PtRhNi (Cm, #8) by DFT-r2SCAN -> net magnetic moment μ 0.67 μB/atom
NiCs2F5 (P4/mmm, #123), under uniaxial strain of -1.2% in the [001] direction by r²SCAN+rVV10 -> net magnetic moment μ 0.00 μB/atom
ZrSn2S6 (P-3m1) by DFT (LDA) -> harmonic average of the effective mass of holes over crystal directions 0.892 m₀
Ga3PTe3 (Cm, #8) by r²SCAN + spin-orbit coupling (remark: The undoped crystal's own electrons and holes change the coefficient by 10 μV/K or more up to 10¹⁹ per cm³ at 300 K, up to 10²⁰ at 600 K and up to 10²⁰ at 900 K, and the second set's often at heavier doping and lower temperature too. Those values, of which some even have their sign reversed, hang on the gap, and on giving electrons and holes the same relaxation time. r2SCAN usually makes a gap too narrow. HSE06 gives these bands a gap of 0.38 eV) -> largest principal value of the undoped σ/τ tensor at room temperature 0.68 ×10¹⁸ per Ω m s, largest principal value of the undoped σ/τ tensor at 600 K 3.3 ×10¹⁸ per Ω m s, largest principal value of the undoped σ/τ tensor at 900 K 8.2 ×10¹⁸ per Ω m s, undoped conductivity-to-relaxation-time ratio in the second most conductive principal direction at room temperature 0.45 ×10¹⁸ per Ω m s, undoped conductivity-to-relaxation-time ratio in the second most conductive principal direction at 600 K 2.4 ×10¹⁸ per Ω m s, undoped conductivity-to-relaxation-time ratio in the second most conductive principal direction at 900 K 5.9 ×10¹⁸ per Ω m s
Fe5ZnO8 (I-4m2, #119) by r²SCAN+U -> elastic modulus c11 287 GPa, elastic modulus c12 103 GPa, elastic modulus c13 148 GPa, elastic modulus c33 261 GPa, elastic modulus c44 90.3 GPa, elastic modulus c66 38.7 GPa
TlF3 (thallium(III) fluoride) (Pnma, #62), electron carriers by r²SCAN + spin-orbit coupling -> thermoelectric power at 900 K and a carrier density of 1e+18 cm⁻³ -492 μV K⁻¹, thermoelectric power at 900 K and a carrier density of 1e+19 cm⁻³ -297 μV K⁻¹, thermoelectric power at 900 K and a carrier density of 1e+20 cm⁻³ -124 μV K⁻¹
Ga4InP5 (R3m, #160), constrained to the InGa4As5 lattice by DFT-HSE06 -> calculated bandgap 1.29 eV
PaAs2 (001) [P4/nmm]/Si3Ge (110) [P-4m2] [diamond structure (100)] interface by r²SCAN+rVV10 with HSE06 band edges (remark: this method failed a lab check: a barrier's change between two metals on one substrate) -> ΦBn 0.682 eV, ΦBp 0.143 eV
ZnSe2O5 (zinc diselenite) (Pbcn, #60), hole-type charge carriers by HSE06 + spin-orbit coupling -> thermoelectric power at 900 K and a carrier density of 1e+18 cm⁻³ 689 μV K⁻¹, thermoelectric power at 900 K and a carrier density of 1e+19 cm⁻³ 491 μV K⁻¹, thermoelectric power at 900 K and a carrier density of 1e+20 cm⁻³ 296 μV K⁻¹, thermoelectric power at 900 K and a carrier density of 1e+21 cm⁻³ 118 μV K⁻¹
Ga3Au2Mg8 (Cmmm, #65) by DFT-r2SCAN -> L* (CIELAB colour) 89, a* coordinate in CIELAB color space 0.00, b* value 7, CIE 1976 a,b chroma 7
VS2 (vanadium disulfide) (Fmm2, #42) by r²SCAN+rVV10 -> formation enthalpy -1.05 eV atom⁻¹
spinel Sc2ZnSe4 by DFT-HSE06 -> calculated bandgap 1.01 eV [measured: band gap 1.35 eV (powder, diffuse reflectance)]
Cr3KF9 (Amm2, #38) by r²SCAN+U -> transport spin polarization Pt 100 %
CuPt3Co2 (101) (P4/mmm, #123), thickness t = 5.2 Å by DFT-HSE06 -> calculated bandgap 0.00 eV
Ir2Ti2La (I4/mmm, #139) by DFT-r2SCAN -> imaginary part of the interband dielectric function at 0.5 eV 58, imaginary part of the interband dielectric function at 0.75 eV 30, imaginary part of the interband dielectric function at 1 eV 25, imaginary part of the interband dielectric function at 1.25 eV 24, imaginary part of the interband dielectric function at 1.5 eV 26, imaginary part of the interband dielectric function at 2 eV 21
Mn5O9F (P1, #1) by r²SCAN+U+rVV10 -> Weiss constant θ 129 K